Simulation summary

Crystal	Symmetry	Case	Theory	Remark	Result	experiment
Ta2W2Ru	I4/mmm	-	DFT-PBEsol	-	bulk modulus 282 GPa	-
ZrOS	P2_13	F_O, growth conditions most conducive to defect formation	r2SCAN with HSE06 band edges	further charges may be stable	formation energy with Fermi level in mid gap -0.22 eV	-
IrF4	Fdd2	(110) surface, ending in half a plane of F over half a plane of F and F	DFT-r2SCAN	-	surface energy 0.61 J/m²	-
C8H7FO3	C2	-	r2SCAN+rVV10	-	volume 9.4 Å³ per atom	volume = 9.86 Å³/atom (122 K, diffraction)
Zr5Al3C (0001) [P6_3/mcm]/BaF2 (111) [Fm-3m] interface	-	-	r2SCAN+rVV10	-	shortest distance across 2.15 Å; interface dipole 1.72 eV	-
Pt	Fm-3m	+1% uniaxial strain along [001]	DFT-PBEsol	-	volume 15.1 Å³ per atom	unstrained Pt (Fm-3m): volume = 15.08 Å³/atom (diffraction)
nadorite (PbSbO2Cl)	-	electron carriers	HSE06+SOC	-	highest power factor over relaxation time (with a coefficient of at least 100 microvolt per K, 900 K) 12 ×10¹⁰ W/(m K² s)	-
ordered Hf0.25Ti0.75O2	Ia-3	-	DFT-HSE06	-	electronic permittivity 6.04; lowest optical vibration at Γ -131 cm⁻¹; highest vibration at Γ, with the longitudinal shift 783 cm⁻¹	-
ZrNb2Sn	Cmcm	-	DFT-r2SCAN	-	reflectance (450 nm) 51 %; reflectance (550 nm) 53 %; reflectance (633 nm) 56 %; reflectance (650 nm) 56 %	-
hilgardite-type Sr2B5O9Cl	-	-	DFT-r2SCAN	-	nearest neighbours (B–O) 1.35 Å; nearest neighbours (Sr–O) 2.50 Å; nearest neighbours (Sr–Cl) 2.96 Å	-
ScIr4Al3	P4/mmm	-	DFT-r2SCAN	-	elastic constant (C11) 385 GPa; elastic constant (C12) 124 GPa; elastic constant (C13) 186 GPa; elastic constant (C33) 306 GPa; elastic constant (C44) 130 GPa; elastic constant (C66) 114 GPa	-
YMoB3	P2_1/m	-	DFT-r2SCAN	-	interband ε2 (0.5 eV) 49; interband ε2 (0.75 eV) 39; interband ε2 (1 eV) 33; interband ε2 (1.25 eV) 26; interband ε2 (1.5 eV) 22; interband ε2 (2 eV) 18	-